First-principles data

When monoclinic GaSbTe<sub>3</sub> (space group P2<sub>1</sub>/m) is calculated with r2SCAN and r2SCAN+rVV10, the static dielectric constant is 44.8.
We ran r2SCAN meta-GGA on rhombohedral Zn<sub>3</sub>InAlO<sub>6</sub> (space group R3m) and found that its static dielectric constant is 9.5.
We ran DFT (PBEsol) on cubic Rb<sub>2</sub>AgAlBr<sub>6</sub> (space group Fm-3m) (fixed Rb<sub>2</sub>AgAlCl<sub>6</sub> cell) (remark: doubtful) and found that its static dielectric constant is 8.1.
We ran r2SCAN meta-GGA on orthorhombic gallium orthovanadate (GaVO<sub>4</sub>) (space group Cmcm) and found that its static dielectric constant is 10.4.
When orthorhombic Ba<sub>3</sub>Al<sub>2</sub>TiO<sub>4</sub>(BO<sub>3</sub>)<sub>2</sub>F<sub>2</sub> (space group Amm2) is calculated with r2SCAN meta-GGA, the static dielectric constant is 20.2.
We ran r2SCAN meta-GGA on Sr3LaNb3O12 (space group R3) and found that its static dielectric constant is 51.4. In experiments on Sr3LaNb3O12 (alloy, R-3), the static permittivity is 36 (microwave dielectric measurement).
We ran r2SCAN meta-GGA on rhombohedral ordered Mg<sub>0.6</sub>Zn<sub>0.4</sub>S (space group R3m) and found that its static dielectric constant is 7.2.
We ran r2SCAN and r2SCAN+rVV10 on trigonal SiH (space group P-3m1) and found that its static dielectric constant is 6.4.
We ran DFT (PBEsol) on rhombohedral NaAgCaPbCl<sub>6</sub> (space group R3) and found that its static dielectric constant is 9.8.
We ran r2SCAN and r2SCAN+rVV10 on demicheleite-(Cl) (bismuth thiochloride) (space group Pnma) and found that its static dielectric constant is 35.7.
When Sb3O4Br (space group P4/mmm) is calculated with DFT (PBEsol) (remark: doubtful), the static dielectric constant is 87.4.
When orthorhombic Ba<sub>2</sub>La<sub>2</sub>O<sub>5</sub> (space group Pnma) is calculated with r2SCAN meta-GGA, the static dielectric constant is 22.0.
When trigonal Sc<sub>2</sub>WO<sub>6</sub> (space group P321) is calculated with r2SCAN meta-GGA, the static dielectric constant is 27.9.
We ran r2SCAN and r2SCAN+rVV10 on monoclinic YKGeS4 (space group #4) and found that its static dielectric constant is 9.4.
When triclinic C<sub>12</sub>H<sub>18</sub> (space group P-1) is calculated with r2SCAN and r2SCAN+rVV10, the static dielectric constant is 2.9.
When monoclinic Cu<sub>2</sub>WO<sub>5</sub> (space group C2/m) is calculated with r2SCAN and HSE06, the static dielectric constant is 8.1.
We ran r2SCAN meta-GGA on monoclinic K<sub>4</sub>SnPbSe<sub>2</sub>Te<sub>2</sub> (space group Pm) and found that its static dielectric constant is 10.1.
When orthorhombic CaAu<sub>2</sub>SnSe<sub>4</sub> (space group I222) is calculated with r2SCAN and r2SCAN+rVV10, the static dielectric constant is 12.7.
When YAgSSe (space group Cmm2) (+1.5% uniaxial strain along [010]) is calculated with DFT (PBEsol) (remark: doubtful), the static dielectric constant is 19.0.
We ran DFT (PBEsol) on cubic NbRhSi (space group F-43m) (remark: doubtful) and found that its static dielectric constant is 31.3.
When orthorhombic Ag<sub>3</sub>TaTe<sub>2</sub>Se<sub>2</sub> (space group Cmm2) is calculated with r2SCAN and r2SCAN+rVV10, the static dielectric constant is 6.4.
We ran DFT (PBEsol) on InGaAlAs3 (space group Cc) (remark: doubtful) and found that its static dielectric constant is 15.1.
We ran DFT (PBEsol) on Cd5BeS4Se2 (space group Pmm2) (remark: doubtful) and found that its static dielectric constant is 10.3.
We ran r2SCAN and r2SCAN+rVV10 on monoclinic ordered Mg<sub>0.5</sub>Cd<sub>0.5</sub>Te (space group Cm) and found that its static dielectric constant is 8.6.